Computed values

Zr6ZnSb2 (P-62m), P = 1 GPa by r²SCAN => atomic volume 21.8 Å3/atom
AlSiO2N (Cc) by r²SCAN => magnetic moment per atom 0.00 μB/atom
FeSn2 (Fddd) by r²SCAN => magnetic moment at the Fe site 2.66 Bohr magnetons [experimental value: FeSn2 (C16 (CuAl2 type), I4/mcm): ordered moment 1.64 μB (for Fe, 5 K)]
ordered HfNbCSe0.5S0.5 (P3m1), 2:2 superlattice by r²SCAN => crystal density 9.551 g cm⁻³, mean nearest-neighbour (NN) spacing 2.361 angstrom, a-axis lattice constant 3.383 angstrom, cell parameter along the c axis 23.79 angstrom, mean separation ⟨d⟩ between sulfur and its 6 closest neighbors 2.641 angstrom, mean separation ⟨d⟩ between selenium and its 6 closest neighbors 2.740 angstrom
(110)-oriented Ta5Ru3 surface (P4/mmm), 11.2 Å thick layer by GGA-PBEsol => E_surf 2.59 J/m2
Zn5Hg2Se7 (R3m) by Stillinger-Weber (force field) => isotropic shear modulus μ (Hill approximation) 24.87 GPa, Hill-averaged Young's modulus 65.73 GPa, stiffness matrix element C11 104.9 GPa, stiffness matrix element C12 47.43 GPa, stiffness matrix element C13 39.84 GPa, stiffness matrix element C33 91.44 GPa
BaGe2P2 (P42mc), Si on P's site by r2SCAN with HSE06 band edges => emission linewidth at 300 K for electron capture by the 0 charge state 0.23 eV
Lu2O2Se (P-3m1) by r²SCAN => calculated energy band gap 2.51 eV
(111)-oriented C15 HfW2 surface, top layer half a layer of W, then Hf by r²SCAN => outward displacement of the outermost W atoms relative to the slab centre -0.23 angstrom
Y3In3HfSe8 (R-3m), at a temperature of 300 K by r2SCAN+rVV10 => lattice component of thermal conductivity (κl) 0.79 W m⁻¹ K⁻¹, lattice thermal conductivity κl in the absence of isotopic disorder 0.80 W m⁻¹ K⁻¹, phonon thermal conductivity for a grain size of 100 nm 0.70 W m⁻¹ K⁻¹, lattice contribution to the thermal diffusivity 0.56 mm²/s, isochoric volumetric heat capacity 1.40 MJ/(m³ K), anharmonic linewidth/frequency (heat-capacity-weighted, %) 4.4
Mg2PtAg (Pmmm) by r²SCAN => Bader volume averaged over Mg sites 5.6 Å3, Bader volume averaged over Pt sites 28.9 Å3, Bader volume averaged over Ag sites 27.0 Å3
chiolite (Na5Al3F14) by r²SCAN => me* (∥ ab) 0.57 m₀, electron effective mass along c 0.58 m₀
Sr2Pd4AgIn3 (P-4m2) by r²SCAN => closest Pd–In contact distance 2.63 angstrom, closest Pd–Ag contact distance 2.73 angstrom, closest Sr–Pd contact distance 3.50 angstrom
SmAuSn (P6_3mc), holes by HSE => thermopower S with 1e+18 carriers/cm³ at 300 K -16 μV/K, thermopower S with 1e+19 carriers/cm³ at 300 K -16 μV/K, thermopower S with 1e+20 carriers/cm³ at 300 K -9 μV/K
CaPtF6 (P-31c), (11-20) surface, ending in F over 2 F, from the bulk band edges by r²SCAN => surface electron affinity (EA) 4.99 eV
RbInW2O8 (P-3m1) by r²SCAN (remark: has imaginary modes) => largest imaginary phonon frequency -22 cm^-1, largest phonon frequency in the Brillouin zone 1018 cm^-1
Ag6Au5Sn (Immm) by r²SCAN => Ag 4d partial density of states at the Fermi level per eV per Ag atom 0.046, Au 5d partial density of states at the Fermi level per eV per Au atom 0.075, Sn 5s partial density of states at the Fermi level per eV per Sn atom 0.095, Sn 5p partial density of states at the Fermi level per eV per Sn atom 0.54
a-Hf0.65Ta0.26Si0.09O2.13 by r2SCAN with HSE06's shift (remark: a learned potential made the glass) => calculated Tauc gap energy ET 4.986 eV, real part of the refractive index at 633 nm 2.030
MgNiAl3 (Pnma) by r²SCAN (remark: metallic, and in good metals electrons carry most of the heat) => Pugh's ratio B/G 2.02, P-wave velocity VP 6.59 km s⁻¹, shear sound velocity 3.59 km s⁻¹, average sound speed v_avg 4.01 km s⁻¹, TD 472 K, glass limit of κ_lat 1.2 W m⁻¹ K⁻¹
KMn15Se15I (Cm) by HSE => calculated energy band gap 2.89 eV
NaSr2OsO6 (P-1) by r²SCAN => ΔHf -2.17 eV per atom
C9H10N2O (P-1) by r2SCAN+rVV10 => atomic volume 8.5 Å3/atom [experimental value: volume 9.21 Å³/atom (296 K, diffraction)]
Cu3NiF6 (P-1) by r2SCAN+U => ΔHf -1.62 eV per atom
Ca5Ni2Sb (I4/mcm) by r²SCAN (remark: metallic, and in good metals electrons carry most of the heat) => Pugh's ratio B/G 1.92, P-wave velocity VP 4.37 km s⁻¹, shear sound velocity 2.42 km s⁻¹, average sound speed v_avg 2.70 km s⁻¹, TD 267 K, glass limit of κ_lat 0.57 W m⁻¹ K⁻¹